hybrid DFT (HSE06) gives rhombohedral lanthanum ferrite a largest sphere-integrated Fe moment magnitude of 3.97 Bohr magnetons. In the lab, LaFeO3 (orthorhombic perovskite, Pnma) shows an ordered moment of 4.6 μB (for Fe).

hybrid DFT (HSE06) predicts that V4Mn3NdO12 in R-3 (remark: 4f moments left out) has a largest sphere-integrated Mn moment magnitude of 3.57 Bohr magnetons and a largest sphere-integrated V moment magnitude of 1.49 Bohr magnetons.

hybrid DFT (HSE06) gives VPbBr4 in C2/m a largest sphere-integrated V moment magnitude of 2.62 Bohr magnetons.

hybrid DFT (HSE06) gives NiAgNa2O4 in P2/m a largest sphere-integrated Ni moment magnitude of 1.00 Bohr magnetons.

hybrid DFT (HSE06) gives Ag3CrF8 in C222 a largest sphere-integrated Cr moment magnitude of 2.32 Bohr magnetons, a largest sphere-integrated Ag moment magnitude of 0.57 Bohr magnetons and a largest sphere-integrated F moment magnitude of 0.19 Bohr magnetons.

hybrid DFT (HSE06) predicts that N2H7VO5P in P21 has a largest sphere-integrated V moment magnitude of 0.71 Bohr magnetons and a largest sphere-integrated O moment magnitude of 0.10 Bohr magnetons.

hybrid DFT (HSE06) predicts that CuSiF6·4H2O in P21/c has a largest sphere-integrated Cu moment magnitude of 0.80 Bohr magnetons.

hybrid DFT (HSE06) predicts that beta1-potassium hexafluorouranate(IV) has a largest sphere-integrated U moment magnitude of 1.71 Bohr magnetons.